r2SCAN+rVV10 gives Cs<sub>2</sub>HgSn<sub>3</sub>S<sub>8</sub> (P2<sub>1</sub>2<sub>1</sub>2<sub>1</sub>, no. 19) an electron band mass of 0.33 m_0.

r²SCAN predicts that LiC2HO4·H2O (P1) has a stiffness coefficient c<sub>45</sub> of -5.3 GPa, a stiffness coefficient c<sub>46</sub> of -2.5 GPa and a stiffness coefficient c<sub>56</sub> of 1.3 GPa.

rev-vdW-DF2 predicts that LaIrZn (P-6m2, no. 187) has a mean atomic volume of 22.1 Å³/atom.

GGA-PBEsol gives YFe2Ge2 (I4/mmm) a theoretical density of 7.38 g/cc, a decomposition energy (negative if stable) of -10 meV/atom and a D(E<sub>F</sub>) of 0.57 per eV per atom.

r2SCAN+rVV10 predicts that glassy 89SiO<sub>2</sub>·11ZrO<sub>2</sub> (remark: a learned potential made the glass; the cells have voids; this method failed its lab check; its conductivities tend to be low) has a vibrational thermal conductivity at 600 K in the Allen–Feldman model of 0.983 W/m·K.

r²SCAN gives Sr<sub>3</sub>Ga<sub>4</sub>Sn<sub>2</sub> (C2/m, no. 12) a stiffness coefficient c<sub>46</sub> of -8.2 GPa.

DD-RSH-CAM predicts that a H interstitial in CsCdP<sub>3</sub>O<sub>9</sub> (Pnma, no. 62) has a (+1/-1) defect level above the top of the valence band of 6.15 eV and a (+1/-1) defect level below the bottom of the conduction band of 3.40 eV.

r²SCAN gives Ag2Co2NpS6 (C2/m) a net magnetization of 0.27 μB per atom.

r2SCAN with spin–orbit coupling gives NiGeS<sub>3</sub> (C2/m, no. 12) (remark: The undoped crystal's own electrons and holes change the coefficient by 10 μV/K or more up to 10¹⁹ per cm³ at 900 K, and the second set's often at heavier doping and lower temperature too. Those values, of which some even have their sign reversed, hang on the gap, and on giving electrons and holes the same relaxation time. r2SCAN usually makes a gap too narrow) an undoped electrical conductivity over relaxation time along the best-conducting direction at 600 K of 0.0012 ×10¹⁸ per Ω m s, an undoped electrical conductivity over relaxation time along the best-conducting direction at 900 K of 0.057 ×10¹⁸ per Ω m s, a second-largest principal value of intrinsic σ/τ at 600 K of 0.00077 ×10¹⁸ per Ω m s, a second-largest principal value of intrinsic σ/τ at 900 K of 0.029 ×10¹⁸ per Ω m s, a smallest eigenvalue of the σ/τ tensor at zero doping and 600 K of 0.00042 ×10¹⁸ per Ω m s and a smallest eigenvalue of the σ/τ tensor at zero doping and 900 K of 0.017 ×10¹⁸ per Ω m s.

r2SCAN+U+rVV10 predicts that Mn(CO<sub>3</sub>)(SO<sub>4</sub>) (P2<sub>1</sub>/m, no. 11) has a ∂E<sub>g</sub>/∂p of 55.0 meV/GPa, a calculated derivative of the band gap with respect to ln V of -2.01 eV, a calculated direct-gap volume deformation potential a<sub>V</sub> of -2.25 eV, a logarithmic volume derivative of the magnetic moment of 0.38 and a bulk modulus B of 36.5 GPa.

r2SCAN+rVV10 predicts that C<sub>10</sub>H<sub>10</sub>Cl<sub>2</sub>N<sub>2</sub>O (P-1, no. 2) has an E above hull of 336 meV/atom, a cohesive energy of 4.75 eV per atom and a theoretical density of 1.52 g/cc.

r2SCAN with HSE06 band edges gives O vacancy in MoTeO6 (R-3) (remark: further charges may be stable) a zero-phonon line for hole capture in charge state 0 of 1.44 eV, a lattice relaxation energy for hole capture by the 0 charge state of 0.77 eV, a classical activation barrier to radiationless hole capture at a centre of charge 0 of 0.15 eV and an E<sub>em</sub> (radiative h⁺ capture, initial charge 0) of 0.67 eV.

HSE06 with spin–orbit coupling gives holes in BaZrN2 (P4/nmm) a thermopower S with 1e+18 carriers/cm³ at 300 K of 484 uV/K, a thermopower S with 1e+19 carriers/cm³ at 300 K of 291 uV/K, a thermopower S with 1e+20 carriers/cm³ at 300 K of 142 uV/K and a thermopower S with 1e+21 carriers/cm³ at 300 K of 88 uV/K.

the RPA on formation and cohesion (on r2SCAN's orbitals) gives NH<sub>4</sub>HCO<sub>2</sub> (Pc, no. 7) a RPA cohesive energy of 3.84 eV per atom and an energy of formation from the elements within the RPA of -0.68 eV per atom. Experimentally, NH4HCO2 (Pc) has a formation enthalpy of -0.6535 eV/atom (quoted from a thermochemical compilation).

PBEsol with spin–orbit coupling predicts that SrIr<sub>2</sub>Ge<sub>2</sub> (I4/mmm, no. 139) has a plasma frequency of 3.8 eV, a ⟨v_F²⟩^(1/2) of 0.63 ×10⁶ m/s, a Fermi-level density of states g(E<sub>F</sub>) summed over spin of 0.26 per eV per atom, a λ<sub>ep</sub> of 0.23, a transport e-ph coupling strength (λ<sub>tr</sub>) of 0.24 and a phonon energy at which the cumulative transport electron-phonon coupling reaches half its total of 12 meV.

r2SCAN+U predicts that Mn5Sn(PO4)6 (P1) has a calculated direct band gap of 1.14 eV and a bandgap calculated with spin–orbit coupling (SOC) of 0.68 eV.

GW (G0W0@PBE) gives ordered Al<sub>0.25</sub>Sc<sub>0.5</sub>In<sub>0.25</sub>N (P2/m, no. 10) a calculated minimum direct energy gap of 2.719 eV.

HSE predicts that rocksalt calcium selenide (Fm-3m, no. 225) has a formation energy from the elements of -2.21 eV per atom. Measurements on it find a formation enthalpy of -88 kcal/mol (298 K).

r²SCAN gives Ba<sub>3</sub>Pd<sub>3</sub>Zn (Cmcm, no. 63) a lightness (L*) of 73, a color coordinate a* of 0.00, a b* coordinate in CIELAB colour space of 3 and a CIELAB chroma C* of 3.

r²SCAN predicts that Ca<sub>2</sub>LaAlN (P4/mmm, no. 123) (at the lattice parameters of Ca<sub>2</sub>LaInN) has a ⟨d<sub>NN</sub>⟩ of 2.706 Å and an average distance from the Al site to its 12 nearest neighbors of 3.540 Å.

r²SCAN predicts that V<sub>4</sub>FeW<sub>3</sub> (Im-3m, no. 229) (under +3.6% shear between [110] and [001]) has a ⟨d<sub>NN</sub>⟩ of 2.571 Å, a smallest first-neighbour distance of vanadium of 2.571 Å and a maximum first-shell bond length around vanadium of 2.660 Å.

r2SCAN with HSE06 band edges gives a Mn interstitial in monoclinic hafnium oxide (P2<sub>1</sub>/c, no. 14) (remark: further charges may be stable) a (+1/-1) defect level above the top of the valence band of 4.67 eV, a (+1/-1) defect level below the bottom of the conduction band of 1.02 eV, a (-1/-2) defect level above the top of the valence band of 5.33 eV and a (-1/-2) defect level below the bottom of the conduction band of 0.36 eV.

GGA-PBEsol gives K2AlRhSeS3 (Cm) (2 + 2 superlattice) a direction-averaged hole mass m<sub>h</sub> (harmonic mean) of 1.212 m_0.

phonons alone in r2SCAN, at 300 K predicts that TiNb<sub>2</sub>AlB<sub>8</sub> (P6/mmm, no. 191) has an electronic mean free path ℓ at T = 300 K from r²SCAN, with any spin–orbit coupling correction included of 11.9 nm and an intrinsic (phonon-limited) resistivity ρ at 300 K of 11.95 micro-ohm cm.

r²SCAN gives Y<sub>2</sub>NiRh<sub>4</sub>P<sub>3</sub> (P-4m2, no. 115) an ω<sub>p</sub> of 2.68 eV, a root-mean-square Fermi velocity of 2.82 ×10⁵ m/s, a ρ·λ of 22.1 ×10⁻¹⁶ Ω m², a minimum plasma frequency of 2.15 eV, a largest intraband plasma frequency of 2.91 eV and a resistivity–mean free path product along the best axis of 19.2 ×10⁻¹⁶ Ω m².

r²SCAN predicts that Ba2Ru3O10 (C2/m) has a mean atomic volume of 13.0 Å³/atom.

r2SCAN+rVV10 predicts that Sr6TeSe2S3 (C2/m) has an RMS atomic displacement (Sr, a axis, 298 K) of 0.096 Å, a Sr rms displacement from equilibrium along b, ⟨u_b²⟩^(1/2), at 298 K of 0.095 Å, a Sr c-axis RMS displacement at 298 K of 0.096 Å, an RMS atomic displacement (Te, a axis, 298 K) of 0.092 Å, a Te rms displacement from equilibrium along b, ⟨u_b²⟩^(1/2), at 298 K of 0.093 Å and a Te c-axis RMS displacement at 298 K of 0.090 Å.

r²SCAN gives Eu<sub>2</sub>SiO<sub>3</sub>Cl<sub>2</sub> (I4/m, no. 87) a per-atom electron population of the occupied Eu(5d) states of 0.8, a centroid of the occupied Eu 5d PDOS (E<sub>VBM</sub> = 0) of -6.28 eV, a per-atom electron population of the occupied Eu(4f) states of 7.0, a centroid of the occupied Eu 4f PDOS (E<sub>VBM</sub> = 0) of -0.15 eV, a per-atom electron population of the occupied Si(3p) states of 0.8 and a centroid of the occupied Si 3p PDOS (E<sub>VBM</sub> = 0) of -8.20 eV.

r²SCAN predicts that Nb6PtAg (Pm-3) has a Nb 4d partial density of states at the Fermi level per eV per Nb atom of 1.29, a Pt 5d partial density of states at the Fermi level per eV per Pt atom of 0.48 and an Ag 4d partial density of states at the Fermi level per eV per Ag atom of 0.18.

r²SCAN gives Fe<sub>6</sub>CoPt (P4/mmm, no. 123) a modulus of rigidity of 93.8 GPa, an E of 243 GPa, a lateral contraction ratio ν of 0.30, a theoretical density of 10 g/cc, a bulk modulus B of 199 GPa and a universal elastic anisotropy (A<sub>U</sub>) of 0.48.

r²SCAN predicts that HfPtSn (F-43m, no. 216) has a stiffness coefficient c<sub>11</sub> of 235 GPa, a stiffness coefficient c<sub>12</sub> of 113 GPa and a stiffness coefficient c<sub>44</sub> of 82.9 GPa.

r²SCAN predicts that Hf<sub>3</sub>CoIn (P2<sub>1</sub>/m, no. 11) has an unsigned quadrupole coupling constant (QCC) of In of 211 MHz and a highest In NQR frequency of 32.8 MHz.